Ni2C in I4/mcm, no. 140, cell parameters taken from Ni2B by r2SCAN+rVV10 => computed band gap 0.0 eV
Mn3Ni3Ge2 in Amm2, no. 38 by vdW-DF-cx => net magnetic moment 0.8 μB per atom
orthorhombic TlF in Pbcm, no. 57 by rev-vdW-DF2 => density 8.45 g/cm³, energy above competing phases -206 meV/atom [lab value: density 8.36 g/cm³ (293 K)]
Li2ZnGeTe4 in I-4, no. 82 by r2SCAN+rVV10, harmonic => top of the phonon spectrum by r2SCAN 358 cm⁻¹, most imaginary phonon (negative, or 0 if there is none) by r2SCAN 0 cm⁻¹, lowest optical phonon at Γ (negative if imaginary) by r2SCAN 43 cm⁻¹, mean frequency of Ge's vibrations by r2SCAN 183 cm⁻¹, root-mean-square displacement of Ge along one axis at 0 K by r2SCAN 0.0445 Å, mean force constant of Ge by r2SCAN 169 N/m
C15 HfNi2 in Fd-3m, no. 227 by DFT-PBEsol => density of states within about 0.2 eV of the Fermi level 0.651 states/eV per atom, shear modulus (Hill average) 90.46 GPa, Young's modulus (Hill average) 235.4 GPa, elastic constant C11 303.8 GPa, elastic constant C12 143.8 GPa, elastic constant C44 98.21 GPa
TiTaNbAl5 in P4/mmm, no. 123 by DFT-PBEsol => formation energy -0.3 eV per atom
Li4Ag2In in C2/m, no. 12 by r2SCAN+rVV10 => density 5.18 g/cm³, cohesive energy 2.40 eV/atom, states at Fermi level 0.336 per eV per atom
AlVO4 in Imma, no. 74, spin polarization neglected by r2SCAN+U => density 4.12 g/cm³
KSi in P-43n, no. 218 by DFT-HSE06 => computed least direct gap 1.82 eV
KVP2S7 in C2, no. 5 by DFT-r2SCAN => volume 24 Å³ per atom [lab value: volume 23.32 Å³/atom (diffraction)]
CuMg2Mn3O8 in Cm, no. 8 by DFT-r2SCAN => formation energy -2.2 eV per atom
Dy5Tl4 in P63/mcm by DFT-PBE => formation energy -0.3 eV per atom
K2HgSe2 in Ibam, no. 72 by r2SCAN+rVV10 => shear modulus 8 GPa, Young's modulus 21 GPa
BaMgTl3 in I-4m2 by DFT-PBEsol => formation energy -0.3 eV per atom
Y2C2IBr, Cl-on-Br substitution (ClBr) in a sheet, 1-in-4 replacement by vdW-DF2 (remark: doubtful) => work function 4.7 eV
PtTe in R-3m, sheet, 2 layers by PBE+D3(BJ) => cleavage energy 1.0 J/m²
ordered Mg0.5Hg0.5Se in P-4m2, no. 115 by PET-MAD-S 1.6 (machine-learned potential) => elastic constant C44 22.78 GPa, Poisson's ratio (Hill average) 0.349, longitudinal speed of sound in a polycrystal 3.439 km/s, transverse speed of sound in a polycrystal 1.656 km/s, elastic Debye temperature 182.5 K
LaMnTl in P4/nmm, no. 129 by DFT-r2SCAN => net magnetic moment 0.0 μB per atom
rock-salt CaSe in Fm-3m, no. 225, at 3 gigapascals by DFT-PBEsol => volume 24 Å³ per atom
ThAu2 in P6/mmm, no. 191, neutral Au-on-Th antisite defect (AuTh), 36-atom host supercell by DFT-PBEsol => density of states within about 0.4 eV of the Fermi level 0.686 states/eV per atom
GdCu2Ge2 in I4/mmm, no. 139 by r2SCAN+rVV10 => net magnetic moment 0.0 μB per atom
CdGaSbS4 in I-4, no. 82 by r2SCAN+rVV10 => volume 23 Å³ per atom
NaAgBr2 in P4/mmm by HSE06@PBE => computed band gap 2.3 eV
Tc2BH in P63/mmc, no. 194 by DFT-r2SCAN => net magnetic moment 0.0 μB per atom